| compound | space group | system | experimental value | theory | result |
|---|---|---|---|---|---|
| orthorhombic ordered Ga₀.₅Al₀.₅N | Pmc2₁, no. 26 | hydrogen in an interstitial position (Hᵢ), under the most favorable growth conditions for the defect | - | r²SCAN with HSE06 band edges | formation energy with Fermi level in mid gap 2.13 eV |
| cubic Nb₆NiRh | Pm3̄, no. 200 | - | - | r²SCAN | bulk modulus 203 GPa |
| B3 TiC | - | - | TiC (Fm-3m): transverse speed of sound = 6.1 km/s (ceramic, 96% dense, pulse-echo ultrasonic), Debye temperature = 935 K (single crystal, 295 K, from elastic constants, ultrasonic coherent pulse/cw velocities along [110]) | GGA-PBEsol | transverse speed of sound in a polycrystal 2.962 km/s; elastic Debye temperature 426.6 K |
| rhombohedral In₃Al₂N₂P₃ | R3m, no. 160 | uniaxially strained by +2.4% along [11̄00] | - | PET-OMAD-S (machine-learned potential) | volume 19 Å³/atom |
| GaAl7N8 | Cm | C on N's site, site 2a at 0.81 0 1, in the growth that favours it most | - | r²SCAN with HSE06 band edges | formation energy with Fermi level at valence band top (charge +3) 2.79 eV; formation energy with Fermi level at valence band top (charge 0) 3.50 eV; formation energy with Fermi level at valence band top (charge -1) 5.29 eV |
| orthorhombic TaW₃ | Immm, no. 71 | under biaxial strain of -1% in the (001) plane | - | PET-OMAD-S (machine-learned potential) | volume 16 Å³/atom |
| monoclinic NiMnO₂F₂ | P2/c, no. 13 | - | - | r²SCAN+U | electron mass (at 16° from [10−1]) 3.8 m_e; electron mass (at 22° from [101]) 10 m_e; electron mass (along b) 37 m_e |
| monoclinic Na₃BiNp₂Se₆ | C2/m, no. 12 | - | - | r²SCAN+rVV10 | field gradient Vzz (Bi) -7.57 ×10²¹ V/m²; field gradient's asymmetry (Bi) 0.34; quadrupole coupling size (Bi) 77.3 MHz; highest NQR line (Bi) 12.8 MHz |
| Remeika phase Sr₃Rh₄Sn₁₃ | - | - | - | r²SCAN | colour CIELAB (L*) 80; colour CIELAB (a*) -1; colour CIELAB (b*) 2; colour CIELAB (C*) 3 |
| Ca2Ag | C2/m | - | - | r²SCAN | resistivity times mean free path along worst axis 20.8 ×10⁻¹⁶ Ω m² |
| hexagonal ZrPtIn | P6₃/mmc, no. 194 | - | - | GGA-PBEsol | formation energy -0.8 eV/atom |
| monoclinic ordered TiReS₃.₅Te₀.₅ | Pm, no. 6 | - | - | LDA | density of states within about 0.4 eV of the Fermi level 0.331 states/eV per atom |